Calculated properties

orthorhombic CaCl2 (Pnnm) by DFT (LDA) → bulk elastic modulus 33 GPa
B1 hafnium carbide by DFT-PBEsol → bulk elastic modulus 256 GPa; vs measured: bulk modulus = 241 GPa (298 K)
B19 Mg₀.₅Cd₀.₅ by DFT-PBEsol → bulk elastic modulus 51 GPa
Mn₅H₂F₈ (Pmn2₁) by r2SCAN+U → bulk elastic modulus 81 GPa
rhombohedral indium(III) oxide by DFT (r2SCAN) → bulk elastic modulus 176 GPa; vs measured: bulk modulus = 215.1 GPa (hexagonal)
ZnCa₂N₂ (I4/mmm) by DFT-PBEsol → bulk elastic modulus 88 GPa
Heusler InPd₂Sc by DFT-PBEsol → bulk elastic modulus 137 GPa
TiSiO₄ (titanium orthosilicate) (P6₃mc) by SevenNet-l3i5 (machine-learned potential) → bulk elastic modulus 105 GPa
Be₂Cu₃B₂S₇ (C2) by DFT-PBE → bulk elastic modulus 99 GPa
AlNi₂Sc (Fm-3m) by DFT (r2SCAN) → bulk elastic modulus 145 GPa
Ba (Im-3m) by PET-OMAD-S (machine-learned potential) → bulk elastic modulus 7 GPa; vs measured: bulk modulus = 9.3 GPa (quoted experiment)
Nb₂Si₂CN (P4mm) by PET-MAD-S 1.6 (machine-learned potential) → bulk elastic modulus 223 GPa